DFT results

Ba2IrO6 (P63mc), 193Ir Mössbauer spectrum
functional: r2SCAN
δ(Ir) relative to metallic Ir: 2.51 mm/s

La5Ag4Zn (P4/mmm)
functional: r2SCAN
remark: metallic, and in good metals electrons carry most of the heat
bulk-to-shear modulus ratio: 2.70
longitudinal sound velocity: 3.34 km s⁻¹
transverse wave speed cT: 1.66 km s⁻¹
mean acoustic wave velocity: 1.86 km s⁻¹
TD: 184 K
κ_min: 0.41 W/(m K)

Ir1 Mg1 Nb1 Ni1 (F-43m)
functional: r2SCAN
imaginary part of the interband dielectric function at 0.5 eV: 57
imaginary part of the interband dielectric function at 0.75 eV: 80
imaginary part of the interband dielectric function at 1 eV: 58
imaginary part of the interband dielectric function at 1.25 eV: 22
imaginary part of the interband dielectric function at 1.5 eV: 22
imaginary part of the interband dielectric function at 2 eV: 24

CaCoNi2 (R-3m), double counting: fixed, bands: pbesol, kelvin: 600
functional: PBEsol+DMFT at 600 K with a fixed double counting, paramagnetic
computed paramagnetic-phase band gap from dynamical mean-field theory: 0.0 eV
effective mass enhancement from dynamical mean-field theory: 2.72
coefficient of the T-linear electronic heat capacity per formula unit in DMFT: 57.0 mJ/(mol K²)
largest long-lived local moment along one axis in paramagnetic DMFT: 1.22 μB
largest single-axis instantaneous local moment from dynamical mean-field theory: 1.67 μB

amorphous Ta2O5, Mg on Ta's site, mean over sites
functional: HSE06
remark: this method missed its lab check; a learned potential made the glass
unrelaxed charge transition level from E_VBM, -2 → -3 in the -2 geometry: 3.46 eV
vertical CTL (-2 → -3) depth from the CBM: 1.43 eV
unrelaxed charge transition level from E_VBM, -3 → -2 in the -3 geometry: 0.37 eV
vertical CTL (-3 → -2) depth from the CBM: 4.48 eV

Ag3 Pt8 Y1 (R3m)
functional: r2SCAN
yttrium 4d occupation number per atom: 2.0
Y 4d-band center vs. EF (occupied states): -3.39 eV
platinum 5d occupation number per atom: 9.0
Pt 5d-band center vs. EF (occupied states): -3.31 eV
silver 4d occupation number per atom: 9.9
Ag 4d-band center vs. EF (occupied states): -4.15 eV

La4 S1 Se3 (Pm-3m)
functional: r2SCAN
EPC constant λ: 0.460
electronic MFP λe (T = 300 K): 5.850 nm

Bi4FeAl7O18 (P2)
functional: r2SCAN+U
magnitude of the Fe spin magnetic moment with spin-orbit coupling: 3.97 μB

Al1 As2 In2 P1 (Cm)
functional: PET-OMat-S (machine-learned potential)
ΘD (elastic): 290.1 K

Co6 In1 N3 (Cm)
functional: r2SCAN
V/N: 11.1 A^3/atom

Pt5Cu (Cmmm), on the lattice of Pt5Au
functional: PBEsol
density of states within about 0.2 eV of the Fermi energy: 1.141 states/eV per atom

Au6Zn (P4/mmm)
functional: r2SCAN
maximum ρλ over the transport axes: 15.0 ×10⁻¹⁶ Ω m²

BaIr2B2 (Fddd)
functional: r2SCAN
V/N: 16.1 A^3/atom

C1 N3 Nb3 V1 (P3m1)
functional: HSE06
E_f: -1.00 eV atom⁻¹

Cr2 S4 Y1 (Imma)
functional: r2SCAN
paramagnetic Curie–Weiss temperature: -26 K

As1 Cd1 Ga1 S1 (R3m)
functional: r2SCAN
maximum longitudinal piezoelectric stress coefficient: 0.13 C m⁻²
highest longitudinal piezoelectric charge constant d: 1.4 pC/N
largest shear piezoelectric modulus d: 1.9 pC/N
absolute hydrostatic piezoelectric constant dh: 0.0 pC/N
largest longitudinal open-circuit electric field per unit uniaxial stress: 13.5 mV m/N
max. coupling kt²: 0.1 %

niobium(II) oxide (Pm-3m), at 2.5 GPa
functional: r2SCAN+D3(BJ)
V/N: 12.3 A^3/atom
experiment: NbO (Pm-3m) at ambient pressure: volume 12.44 Å³/atom (diffraction)

Ir1 Lu3 (Pnma)
functional: r2SCAN
ħω_p: 2.23 eV
square root of the mean-square Fermi velocity: 2.63 ×10⁵ m/s
product of electrical resistivity ρ and carrier mean free path λ: 28.5 ×10⁻¹⁶ Ω m²
minimum unscreened plasma frequency: 2.08 eV
plasma frequency along the direction where it is highest: 2.34 eV
figure of merit ρλ along the optimal transport axis: 27.1 ×10⁻¹⁶ Ω m²

Bi1 In2 P1 (I-42d)
functional: PBEsol
E_f: -0.04 eV atom⁻¹

As1 S2 Sc4 (Cmcm)
functional: r2SCAN, with independent particles
thin-film extinction coefficient (k) at λ = 365 nm: 1.46
refractive index n of the film at 365 nm: 2.26

LiNbO3-type zinc metagermanate, O interstitial (O_i)
functional: r2SCAN with HSE06 band edges
full width at half maximum of the emission band at 300 K for electron capture at charge +1: 0.78 eV

Li2CaP2O7 (R32)
functional: r2SCAN
V/N: 13.3 A^3/atom

Sr3Ga3TaSi2O14 (P321)
functional: revPBE+D3
total (electronic + ionic) dielectric constant: 15.7
experiment: static permittivity 11.8 (langasite type, single crystal, along a, 298 K)

Cs1 Na1 Rb1 Sb1 (P-3m1)
functional: r2SCAN+rVV10
E_hull: 2 meV per atom
cohesive energy of the solid: 1.95 eV atom⁻¹
density: 3.55 g cm⁻³
SOC-corrected formation energy: -0.565 eV atom⁻¹